Calculated properties

## CoAs in P6$_3$/mmc
DFT-PBEsol results
electronic density of states near the Fermi level (within about 0.2 eV): 0.620 states/eV per atom
mean Fermi velocity ⟨v$_F$⟩: 5.010 10⁵ m/s
G$_{Hill}$: 83.11 GPa
polycrystalline Young's modulus (Hill): 216.9 GPa
elastic stiffness coefficient c$_{11}$: 268.6 GPa
elastic stiffness coefficient c$_{12}$: 156.5 GPa

## delafossite InCuO$_2$ in R-3m
DFT-PBEsol results
remark: doubtful
c-axis coefficient of thermal expansion (CTE) at 300 K: 2.285 ×10⁻⁶ K⁻¹

## GaAlN$_2$ in R3m
DFT-PBEsol results
electron effective mass: 0.22 mₑ

## Ta$_2$VTiC$_2$ in P3m1
DFT-r2SCAN results
cell volume per atom: 13 Å^3/atom

## SrAlSiF in P3m1
DFT-r2SCAN results
net magnetic moment μ: 0.0 μ_B/atom

## RuIr in P4/mmm
DFT-PBE results
formation energy per atom: 0.0 eV atom⁻¹

## potassium permanganate in I4_1/a
DFT-PBE results
calculated VBM–CBM gap: 1.9 eV

## B1 TaC, -0.5% biaxial strain in the (001) plane
DFT-PBEsol results
ρλ perpendicular to the c-axis: 6.806 10⁻¹⁶ Ω m²
ρ$_0$ × λ (∥ c): 6.927 10⁻¹⁶ Ω m²
energy relative to the unstrained structure: 1.573 meV atom⁻¹
average in-plane stress (σ$_{xx}$ + σ$_{yy}$)/2 (tensile > 0): -4.659 GPa

## NaCl-type InTe
PBEsol with the coupling to phonons results
linear specific heat coefficient: 3.25 mJ/(mol K²)

## fluorite-type CuAl$_2$
DFT-r2SCAN results
minimum principal-axis plasma energy ħω_p,min: 8.18 eV
α$_{sol}$ (flat surface): 29 %
−ε′/ε″ (800 nm): 4.99
800 nm reflectivity: 91 %
T$_{vis}$ (daylight, 10 nm thick film): 45 %
polarised reflectance contrast ΔR at 800 nm: 0 points

## Na3AgBi2O6 in C2
DFT-r2SCAN results
electronic dielectric permittivity ε$_{el}$ (r2SCAN meta-GGA): 5.40

## CdZn$_3$O$_4$ in Cm
DFT-PBEsol results
remark: doubtful: the gap is so narrow that the bands may be inverted
electron effective mass: 0.07 mₑ

## Cu in Fm-3m
DFT-r2SCAN results
bulk resistivity at room temperature: 2 uOhm cm
observed: resistivity = 1.72 μΩ cm (bulk)

## CaCd in Pm-3m, on the lattice of SrCd
DFT-PBEsol results
electronic density of states near the Fermi level (within about 0.2 eV): 0.765 states/eV per atom
mean Fermi velocity ⟨v$_F$⟩: 6.421 10⁵ m/s
G$_{Hill}$: 14.61 GPa
polycrystalline Young's modulus (Hill): 33.80 GPa
elastic stiffness coefficient c$_{11}$: 29.69 GPa
elastic stiffness coefficient c$_{12}$: 9.74 GPa

## Li$_2$CdSiO$_4$ in I-4
r2SCAN+rVV10 results
crystallographic density D$_x$: 4.09 g/cc
formation energy with respect to competing phases: 49 meV atom⁻¹
energy of cohesion: 4.97 eV atom⁻¹

## Mg$_8$Sn$_3$Si in Pm-3m
DFT-r2SCAN results
remark: doubtful: it includes the strain energy of another functional's geometry
formation energy per atom: -0.2 eV atom⁻¹

## RuV2O6 in P42/mnm
r2SCAN+U results
net magnetic moment μ: 0.4 μ_B/atom

## CaPdZn in Pnma
DFT-r2SCAN results
cell volume per atom: 20 Å^3/atom

## TiGe in P63/mmc
DFT-PBEsol results
lowest optical phonon frequency at Γ (imaginary shown as negative): 105.1 cm^-1

## Ba2ZnO2Te in P4/mmm
DFT-r2SCAN results
cell volume per atom: 22 Å^3/atom

## zircon-type LuPO$_4$ in I4$_1$/amd
PET-OMAD-S (machine-learned potential) results
cell volume per atom: 12 Å^3/atom
observed: volume = 11.44 Å³/atom (298 K, diffraction)

## BaEuSn$_2$O$_6$ in Cmmm
DFT-r2SCAN results
formation energy per atom: -2.4 eV atom⁻¹

## NbBeGa$_2$ in I4/mmm
linear response in r2SCAN results
λ: 0.35

## Al$_2$N in I4$_1$/amd
PET-OMat-S (machine-learned potential) results
remark: without LO-TO splitting
highest Γ-point phonon frequency: 692 cm^-1

## WBe$_2$ in Fd-3m
DFT-r2SCAN results
crystallographic density D$_x$: 10.76 g/cc
formation energy with respect to competing phases: -101 meV atom⁻¹
energy of cohesion: 5.51 eV atom⁻¹
density of states at the Fermi level: 0.10 per eV per atom
observed: WBe2 (P63/mmc): density = 10.744 g/cm³ (X-ray density)

## ScCuCd in P-62m
linear response in r2SCAN results
λ$_{ep}$ (r2SCAN): 0.47

## MgCdSe$_2$ in P-4m2
DFT-PBEsol results
lowest optical phonon frequency at Γ (imaginary shown as negative): 54.92 cm^-1
average κ$_L$ at 300 K: 6.456 W/m-K
κ$_L$ perpendicular to c at 300 K: 6.749 W/m-K
κ$_L$,c(300 K): 5.870 W/m-K
orientation-averaged phonon thermal conductivity at 300 K for isotopically pure material: 6.633 W/m-K

## HfZrTiN$_3$ in I4mm
SevenNet-0 (machine-learned potential) results
formation energy per atom: -1.8 eV atom⁻¹

## LuAuGe in P6$_3$mc
DFT (LDA) results
calculated VBM–CBM gap: 0.0 eV

## Sc$_2$Co in I4/mcm
DFT-r2SCAN results
net magnetic moment μ: 0.0 μ_B/atom

## YSn$_2$ in Cmcm
r2SCAN with the coupling to phonons results
r2SCAN Sommerfeld coefficient: 3.94 mJ/(mol K²)

## beta-SbBr$_3$
r2SCAN+rVV10 results
formation energy per atom: -0.7 eV atom⁻¹
observed: SbBr3 (phase not stated): formation enthalpy = -62 kcal/mol, or -0.672 eV/atom (298 K)